Task: estimate the a learned potential, harmonic, on a structure that the potential relaxed and DFT didn't result for PbLaLuS4 (Pnma) (element: Pb).
Answer: zero-point energy from a machine-learned potential 30.8 meV/atom, MLIP vibrational entropy S_vib at 298 K 248.5 J/(mol K), Pb phonon band center (MLIP) 66 1/cm and 1D u_rms (Pb, 298 K, ML potential) 0.113 angstrom

Q: What does a learned potential, quasi-harmonic to first order, at constant pressure, without any electrons' part, on a structure that the potential relaxed and DFT didn't give for Li3DyS3 (Pm, no. 6)?
A: The MLIP-predicted specific heat at constant pressure at 300 K is 154.7 J/(mol K).

Task: estimate the r2SCAN+rVV10, harmonic result for NiRuSb2 (P21/m, no. 11) (element: Sb).
Answer: upper-to-lower edge frequency ratio of the lowest phonon band gap (r2SCAN, 1 if no gap) 1, E_ZPE (r2SCAN) 28.9 meV/atom, lattice vibrational entropy (r2SCAN, T = 298 K) 138.0 J/(mol K), mean vibration frequency of antimony atoms with the r²SCAN meta-GGA 145 1/cm, mean force constant of Sb (r2SCAN) 169 N/m and 1D u_rms(Sb) at 0 K (r2SCAN) 0.0334 angstrom

Q: What does r2SCAN, harmonic, at constant volume give for Ti5ON4 (R-3m, no. 166)?
A: The harmonic vibrational heat capacity at 298 K calculated with r2SCAN is 189 J/(mol K).

Q: What does PBEsol, harmonic, at constant volume give for BaMg2Sb2 (I4/mmm, no. 139) (element: Ba)?
A: The PBEsol harmonic phonon heat capacity CV at 298 K is 119.0 J/(mol K).

Q: What does PET-MAD, harmonic (on a structure that the potential relaxed and DFT didn't) give for LiBaCa3C6N3 (R3m)?
A: The MLIP ratio of the top to the bottom of the first phonon gap (1 if gapless) is 1.44, the zero-point energy from a machine-learned potential is 88.1 meV/atom, the MLIP vibrational entropy S_vib at 298 K is 277 J/(mol K) and the constant-volume heat capacity CV at 298 K (MLIP, harmonic approximation) is 251 J/(mol K).

Task: estimate the PBEsol, harmonic result for TlCa2SbTe4 (Cmmm).
Answer: ω_upper/ω_lower for the first phonon band gap (PBEsol, 1 if none) 1, PBEsol zero-point energy 18.3 meV/atom, vibrational entropy at 298 K (PBEsol) 373.6 J/(mol K) and PBEsol harmonic phonon heat capacity CV at 298 K 195.2 J/(mol K)

Task: estimate the GGA-PBEsol result for rhodium metal (Rh).
Answer: mean linear thermal expansivity at 300 K 7.700 ×10⁻⁶ K⁻¹, average Grüneisen parameter at 300 K 2.289, heat capacity at constant pressure (300 K) 24.70 J/(mol K) and S_298.15 30.87 J/(mol K)
When it is measured, the linear thermal expansion coefficient is 8.4 10⁻⁶/K (293 K, selected literature value), the Grüneisen parameter is 2.29 (298 K), the heat capacity is 25.5 J/(mol K) (fcc, 293 K) and the standard entropy is 31.51 J/(mol K) (298 K).

Task: estimate the a learned potential, harmonic, on a structure that the potential relaxed and DFT didn't result for Na4Tl15Te20 (I4, no. 79) (element: Na).
Answer: MLIP ratio of the top to the bottom of the first phonon gap (1 if gapless) 1, zero-point energy from a machine-learned potential 14.5 meV/atom, MLIP vibrational entropy S_vib at 298 K 2067 J/(mol K), Na phonon band center (MLIP) 83 1/cm and 1D u_rms (Na, 298 K, ML potential) 0.250 angstrom

Q: What does GGA-PBEsol give for C15 NaPt2 (Fd-3m, no. 227)?
A: The lowest Γ-point phonon frequency excluding acoustic modes (imaginary reported as negative) is 73.11 1/cm, the mean linear thermal expansivity at 300 K is 9.537 ×10⁻⁶ K⁻¹, the average Grüneisen parameter at 300 K is 1.767, the heat capacity at constant pressure (300 K) is 73.56 J/(mol K) and the S_298.15 is 112.41 J/(mol K).

Task: estimate the PBEsol, harmonic result for LiGe (P4/mmm, no. 123).
Answer: ω_upper/ω_lower for the first phonon band gap (PBEsol, 1 if none) 1.21, PBEsol zero-point energy 39.7 meV/atom, vibrational entropy at 298 K (PBEsol) 58.2 J/(mol K) and PBEsol harmonic phonon heat capacity CV at 298 K 45.0 J/(mol K)

Q: What does GGA-PBEsol give for Cs2RbI3 (P-3m1, no. 164)?
A: The ⟨ε∞⟩ is 3.450, the mean linear thermal expansivity at 300 K is 53.45 ×10⁻⁶ K⁻¹, the average Grüneisen parameter at 300 K is 2.261, the heat capacity at constant pressure (300 K) is 165.06 J/(mol K), the S_298.15 is 365.64 J/(mol K) and the polarization-averaged long-wavelength refractive index is 1.857.

Task: estimate the r2SCAN, harmonic result for SrPd3Be2 (P6/mmm, no. 191) (at: L).
Answer: upper-to-lower edge frequency ratio of the lowest phonon band gap (r2SCAN, 1 if no gap) 1.42, E_ZPE (r2SCAN) 39.3 meV/atom, lattice vibrational entropy (r2SCAN, T = 298 K) 188.4 J/(mol K) and ω_min(L) from r2SCAN (negative if imaginary) 38 1/cm

Q: What does PET-OMAD-S (machine-learned potential) give for wurtzite copper iodide (CuI)?
A: The lowest Γ-point phonon frequency excluding acoustic modes (imaginary reported as negative) is 39.07 1/cm, the mean linear thermal expansivity at 300 K is 13.16 ×10⁻⁶ K⁻¹, the α⊥c(300 K) is 16.30 ×10⁻⁶ K⁻¹, the c-axis coefficient of thermal expansion (CTE) at 300 K is 6.885 ×10⁻⁶ K⁻¹, the average Grüneisen parameter at 300 K is 1.253 and the heat capacity at constant pressure (300 K) is 49.30 J/(mol K).
Measurements on CuI (F-43m) find a linear thermal expansion coefficient of 19.2 10⁻⁶/K and a heat capacity of 54.1 J/(mol K) (298 K).

Q: What does GGA-PBEsol give for SrMg2Sb2 (P-3m1)?
A: The lowest Γ-point phonon frequency excluding acoustic modes (imaginary reported as negative) is 74.69 1/cm, the mean linear thermal expansivity at 300 K is 13.80 ×10⁻⁶ K⁻¹, the α⊥c(300 K) is 11.94 ×10⁻⁶ K⁻¹, the c-axis coefficient of thermal expansion (CTE) at 300 K is 17.51 ×10⁻⁶ K⁻¹, the average Grüneisen parameter at 300 K is 1.265 and the heat capacity at constant pressure (300 K) is 120.75 J/(mol K).

Q: What does GGA-PBEsol give for Y3ScSb4 (Pm-3m, no. 221)?
A: The mean linear thermal expansivity at 300 K is 10.79 ×10⁻⁶ K⁻¹, the average Grüneisen parameter at 300 K is 1.479, the heat capacity at constant pressure (300 K) is 195.04 J/(mol K) and the S_298.15 is 306.48 J/(mol K).